Simulation summary

- MgSiO3 (Pbca): a hybrid's calculation of manganese's light (HSE06 ΔSCF on r²SCAN+U's structure, scaled to measurement) Mn²⁺ emission energy 1.839 eV
- magnesium hafnate (R3c, #161): a hybrid's calculation of manganese's light (HSE06 ΔSCF on r²SCAN+U's structure, scaled to measurement) Mn²⁺ emission energy 1.76 eV
- MgZn4S5 (Imm2, #44), ion: Mn2+: a hybrid's calculation of manganese's light (HSE06 ΔSCF on r²SCAN+U's structure, scaled to measurement) Mn²⁺ emission energy 1.5 eV